Simulation summary

r²SCAN run on BPSe₄ (I-4, tetragonal) finished: wavenumber of the most intense infrared band = 399 cm^-1, band strength A of the most intense IR absorption = 695 km/mol, summed IR intensity ΣI_IR = 1787 km/mol, largest ωLO among the polar modes = 609 cm^-1
r²SCAN run on tantalum rhodium boride (TaRhB) (Cmcm, orthorhombic) finished: CIE L* = 80, a* value = -1, yellowness (b*) = 5, CIE 1976 a,b chroma = 5
HSE run on ScAlCO (P6₃mc, hexagonal) finished: atomic volume = 12 Å3/atom [observed: ScAlCO (R-3m): volume 11.55 Å³/atom (293 K, diffraction)]
r²SCAN+rVV10 run on C₁₂H₁₈Br₆ (P-1, triclinic) finished: Bader volume averaged over C sites = 7.8 Å^3, Bader volume averaged over H sites = 5.9 Å^3, Bader volume averaged over Br sites = 35.6 Å^3
r²SCAN run on copper mercury gallium selenide (CuHg₂GaSe₄) (I-4, tetragonal), strained +2.25% in shear between [110] and [001] (remark: without LO-TO splitting) finished: top zone-centre optical mode = 239 cm^-1
r²SCAN run on scandium ruthenium silicide (Sc₅Ru₆Si) (Immm, orthorhombic) (remark: metallic, and in good metals electrons carry most of the heat) finished: B/G = 2.44, longitudinal elastic wave velocity (vl) = 5.80 km s⁻¹, shear-wave speed cs = 2.98 km s⁻¹, mean sound speed = 3.34 km s⁻¹, TD = 399 K, minimum phonon thermal conductivity = 1.1 W/(m K)
r²SCAN run on intermetallic SrCaAuAl (Amm2, orthorhombic) finished: strontium 4d density of states at the Fermi energy per eV per strontium atom = 0.82, calcium 3d density of states at the Fermi energy per eV per calcium atom = 0.58, gold 5d density of states at the Fermi energy per eV per gold atom = 0.082, aluminum 3p density of states at the Fermi energy per eV per aluminum atom = 0.94
r²SCAN+D4 run on C12A7 (I-4, tetragonal) (remark: the highest of several in any direction) finished: LO(Γ) frequency = 941 cm^-1
MACE-MPA-0 (machine-learned potential) run on intermetallic CoNi₄ (Immm, orthorhombic) finished: wavenumber of the lowest-lying optical phonon at the Brillouin zone centre (negative if imaginary) = 124.9 cm^-1
r²SCAN+rVV10 run on potassium lithium tin selenide (KLiSnSe₂) (C2/m, monoclinic) finished: electron occupation of the 3p subshell per potassium atom = 6.0, DOS-weighted average of E − E_VBM over occupied K 3p states = -13.99 eV, electron occupation of the 5s subshell per tin atom = 1.7, DOS-weighted average of E − E_VBM over occupied Sn 5s states = -5.83 eV, electron occupation of the 5p subshell per tin atom = 2.0, electron occupation of the 4p subshell per selenium atom = 4.9
r²SCAN run on Sc6RhIn5 (Cmmm) finished: absorption cross section per particle volume (C_abs/V) for a small sphere immersed in water, 400 to 700 nm = 15 μm²/μm³, absorption cross section per particle volume (C_abs/V) for a small sphere immersed in water, 700 to 1350 nm = 5.2 μm²/μm³
PET-OMat-S (machine-learned potential) run on calcium orthostannate (I4/mmm, tetragonal) finished: atomic volume = 14 Å3/atom [observed: Ca2SnO4 (Pbam): volume 13.02 Å³/atom (diffraction)]